Computed values

Formula; Space group; Case; observed; Theory; Remark; Result
Ra5Nb5O17; Immm, no. 71; -; -; r2SCAN; -; bulk modulus B 105 GPa
Eu3Mn2AmO8; Amm2, no. 38; -; -; r2SCAN+U; -; "average Eu Bader charge 1.81 e; average Mn Bader charge 1.76 e; average Am Bader charge 1.95 e; average O Bader charge -1.36 e"
La3PtN; Pnma, no. 62; -; -; r2SCAN; -; "5d-projected local density of states at the Fermi level per eV per lanthanum atom 1.00; 4f-projected local density of states at the Fermi level per eV per lanthanum atom 0.081; 5d-projected local density of states at the Fermi level per eV per platinum atom 0.19; 2p-projected local density of states at the Fermi level per eV per nitrogen atom 0.069"
Mg2Ni3Si; R-3m; (01-12) surface, ending in half a plane of NiSi over Mg; -; r2SCAN; -; isotropic surface stress f (tensile positive) 1.5 N/m
Cu3InS4; I-42m; -; -; r2SCAN; -; "width of the photon-energy range with hyperbolic dispersion 0.00 eV; mean ε2 over 800–2500 nm (interband only, no Drude term) 9.3"
La4GaSe2S; P2/m, no. 10; -; -; r2SCAN+rVV10; -; "abs(CQ) for S 1.95 MHz; highest S NQR frequency 1.02 MHz"
HfZr2Ni9; P4/mmm, no. 123; -; -; r2SCAN; -; density of states at the Fermi energy 0.25 per eV per atom
rubidium disilicate; C2/c, no. 15; electrons in the conduction band; -; HSE06 with spin–orbit coupling; -; "S at carrier concentration 1e+18 cm⁻³ and T = 600 K -493 μV K⁻¹; S at carrier concentration 1e+19 cm⁻³ and T = 600 K -298 μV K⁻¹; S at carrier concentration 1e+20 cm⁻³ and T = 600 K -124 μV K⁻¹"
VNiAl; Cmcm, no. 63; -; -; r2SCAN; -; "3d-projected local density of states at the Fermi level per eV per vanadium atom 1.24; 3d-projected local density of states at the Fermi level per eV per nickel atom 0.78; 3p-projected local density of states at the Fermi level per eV per aluminum atom 0.30"
amorphous Er2Ti2O7 on 4H-SiC; -; -; -; r2SCAN; a learned potential made the glass; "gate dielectric density 6.251 g/cm^3; high-frequency dielectric constant of the insulator 4.247"
Ba2ScPd4Sn3; P-4m2, no. 115; neutral Pd vacancy (VPd) (site 3 of 3), 30 atoms per supercell; -; r2SCAN; -; density of electronic states g(E) within roughly 0.4 eV on either side of the Fermi level 0.615 states/eV per atom
TlSe-type InGaSe2; -; -; -; HSE06; -; calculated E_gap 0.00 eV
C24H26N4S2; P-1; -; -; r2SCAN+rVV10 shifted to the HSE06 gap; -; "long-wavelength refractive index 1.93; ε∞ 3.72; refractive index at a wavelength of 589 nm 2.12; birefringence Δn at long wavelengths 0.645; double refraction for 589 nm light 1.041; photon energy at which the direct absorption coefficient reaches 1 μm⁻¹ 2.84 eV"
2H-tungsten(IV) selenide; P6_3/mmc, no. 194; Ru at an interstitial site (Ru_i); -; HSE06; -; emission FWHM at room temperature for electron capture in charge state +1 0.19 eV
SrNiPd2Ga4; R-3m; -; -; r2SCAN; -; "reflectivity (450 nm) 47 %; reflectivity (550 nm) 54 %; reflectivity (633 nm) 53 %; reflectivity (650 nm) 55 %"
AgAlF6; R-3; (01-12) surface, atoms: as cut; -; r2SCAN; -; "E_vac − E_VBM (semilocal DFT) 10.22 eV; surface electron affinity (semilocal DFT) 8.86 eV"
titanium(II) selenide; P2_1/m, no. 11; -; -; r2SCAN+rVV10; -; "Ti 3d electron count per atom (filled states) 3.0; EF-referenced center of mass of the occupied Ti 3d partial DOS -2.48 eV; Se 4p electron count per atom (filled states) 4.5; EF-referenced center of mass of the occupied Se 4p partial DOS -4.68 eV"
Pt5SiBi; P4/mmm, no. 123; -; -; r2SCAN; -; "5d-projected local density of states at the Fermi level per eV per platinum atom 0.39; 3p-projected local density of states at the Fermi level per eV per silicon atom 0.057; 6s-projected local density of states at the Fermi level per eV per bismuth atom 0.13; 6p-projected local density of states at the Fermi level per eV per bismuth atom 0.49"
YLaInSn; F-43m, no. 216; -; -; BEEF-vdW; -; lowest zone-center optical phonon frequency (negative if imaginary) 103.5 cm⁻¹
defect chalcopyrite zinc aluminum telluride; -; antisite Al on the Zn sublattice (AlZn); -; HSE06; -; "charge-state transition level (1+/1−) referenced to the VBM 2.15 eV; charge-state transition level (1+/1−) under the CBM 0.29 eV"
TlAuH2Cl8; P-1; -; -; r2SCAN+rVV10; -; "elastic constant C45 -2.2 GPa; elastic constant C46 0.1 GPa; elastic constant C56 -1.6 GPa"
Ni2CuZn; Cm, no. 8; -; -; r2SCAN; -; "absorption cross section per particle volume (C_abs/V) for a small sphere immersed in water, 400 to 700 nm 19 μm²/μm³; absorption cross section per particle volume (C_abs/V) for a small sphere immersed in water, 700 to 1350 nm 5.0 μm²/μm³"
La2Sc3O7; C2/m, no. 12; -; -; r2SCAN; -; mean atomic volume 12.9 Å³/atom
Ta3O7F; Cmmm, no. 65; electrons in the conduction band; -; HSE06 with spin–orbit coupling; -; "maximum power factor per unit relaxation time (PF/τ) at room temperature 13 ×10¹⁰ W/(m K² s); maximum power factor per unit relaxation time (PF/τ) at 600 K 34 ×10¹⁰ W/(m K² s); maximum power factor per unit relaxation time (PF/τ) at 900 K 54 ×10¹⁰ W/(m K² s)"
Na3VCl6; C2, no. 5; -; -; HSE06; -; calculated lowest direct bandgap 3.08 eV
hexagonal Zr3Al3C5(0001) grown on orthorhombic MoGe2(100); -; -; -; r2SCAN+rVV10; -; "work of separation W_sep 2.49 J m-2; shortest interatomic distance across the interface 2.44 Å; contact potential across the interface -2.13 eV"
Rb2PaCl6; P-3m1, no. 164; -; -; r2SCAN+rVV10; -; "formation energy relative to the convex hull 0.0 meV per atom; cohesive energy of the solid 4.20 eV/atom; mass density 3.77 g/cm^3; ΔEf with SOC -2.372 eV/atom"
Zn5Te4S; Imm2, no. 44; hole transport; -; r2SCAN with spin–orbit coupling; -; "maximum power factor per unit relaxation time (PF/τ) at room temperature 5.4 ×10¹⁰ W/(m K² s); maximum power factor per unit relaxation time (PF/τ) at 600 K 11 ×10¹⁰ W/(m K² s); maximum power factor per unit relaxation time (PF/τ) at 900 K 19 ×10¹⁰ W/(m K² s)"
Zr2VN3; Immm; -; -; r2SCAN; -; calculated E_gap 0.00 eV
bismuth orthoniobate; P-1, no. 2; -; band gap = 3.36 eV (powder, diffuse reflectance); HSE06; -; calculated E_gap 3.97 eV
Sr3Mg5Se8; R-3m, no. 166; -; -; r2SCAN+rVV10; -; enthalpy of formation -1.76 eV/atom
Ag5BiSe6; C2/m, no. 12; -; -; r2SCAN; -; "Vzz(Bi) -10.4 ×10²¹ V/m²; EFG asymmetry parameter η at the Bi site 0.19; abs(CQ) for Bi 106 MHz; highest Bi NQR frequency 17.7 MHz"